crystal & space group & case & method & remark & result & lab value \\
\hline
BaC₂S₂O₆F₆ & C2/c & n-type conduction & HSE06 + SOC & - & S (300 K, doping 1e+18 cm⁻³) -648 uV/K; S (300 K, doping 1e+19 cm⁻³) -450 uV/K; S (300 K, doping 1e+20 cm⁻³) -258 uV/K; S (300 K, doping 1e+21 cm⁻³) -93 uV/K & - \\
NiV2S4 & C2/m & - & r2SCAN meta-GGA & - & logarithmic volume derivative of the magnetic moment 0.82; B 80.9 GPa & - \\
LBO (LiB3O5) & Pna21 & - & vdW-DF3-opt2 & - & lattice parameter a 8.355 Å; unit-cell edge length b 7.357 Å; c-axis lattice parameter 5.216 Å & a = 8.444, b = 7.377, c = 5.189 Å (173 K, diffraction, on the paper's own axes) \\
Ca₅Ge₃O₁₁ & P-1 & Sb on the Ge site (Sb_Ge), on the 2i (0.21, 0.21, 0.02) site & r2SCAN with HSE06 band edges & - & trap level Et − Ev (+/−) 3.15 eV; trap depth Ec − Et (+/−) 2.04 eV & - \\
CrS₂ & R3m & - & r2SCAN+rVV10 & - & bulk-to-shear modulus ratio 1.37; longitudinal wave speed cL 4.62 km s⁻¹; transverse elastic wave velocity vt 2.81 km s⁻¹; Debye sound velocity vD 3.11 km s⁻¹; T_Debye 361 K; minimum lattice contribution to the thermal conductivity 0.87 W/mK & - \\
PNO₂F₆ & Cmmm & P = 1 GPa & PBEsol+D3 & doubtful: it relaxed to a cell whose proportions differ from the given one's by over 8% & minimum optical phonon frequency ω_min at the Γ point (imaginary modes negative) -56.31 1/cm & - \\
Sr₂TmTaO₆ & P2₁/c & T = 600 K & r2SCAN meta-GGA & - & cubic force at classical thermal amplitudes (% of harmonic) 21; 4ph percentage of the scattering rate of heat-carrying modes 18; Wigner coherence term as a percentage of total κL 34 & - \\
LiTcO₄·3H₂O & P6₃mc & - & r2SCAN and r2SCAN+rVV10 & signs depend on the cell's orientation & electro-optic tensor element r13 -0.82 pm/V; electro-optic tensor element r33 0.39 pm/V; electro-optic tensor element r51 -0.29 pm/V & - \\